Simulation summary

* Pr3EuAl4O12 (praseodymium europium aluminum oxide) (space group #5): DFT (r2SCAN) V/N 11 Å^3/atom
* Mg6SbPN2 (space group #225): DFT (r2SCAN) V/N 15 Å^3/atom
* diyttrium carbide (Y2C) (space group #227): DFT (r2SCAN) V/N 23 Å^3/atom; vs observed: Y2C (R-3m): volume = 22.71 Å³/atom (diffraction)
* PdSb32O47 (space group P1): r2SCANh V/N 17 Å^3/atom
* intermetallic Hg3Cu (space group #139): DFT (r2SCAN) V/N 20 Å^3/atom
* Zr5SnP2 (zirconium tin phosphide) (space group #140): DFT (r2SCAN) V/N 20 Å^3/atom
* KAlO2 (space group Pbca): DFT (r2SCAN) V/N 14 Å^3/atom; vs observed: volume = 14.35 Å³/atom (diffraction)
* CaNiMn4N4 (space group P21/m): DFT (r2SCAN) V/N 12 Å^3/atom
* Pu4Cl5F4 (space group I4/m): DFT (r2SCAN) V/N 20 Å^3/atom
* KBaAu3H6 (potassium barium gold hydride) (space group #146): DFT (r2SCAN) V/N 22 Å^3/atom
* ordered BeS0.5Se0.5 (space group #122), -1% (100) biaxial strain: DFT (PBEsol) V/N 15 Å^3/atom
* intermetallic MnIrSn (space group #216): DFT (PBE) V/N 19 Å^3/atom; vs observed: volume = 19.69 Å³/atom (diffraction)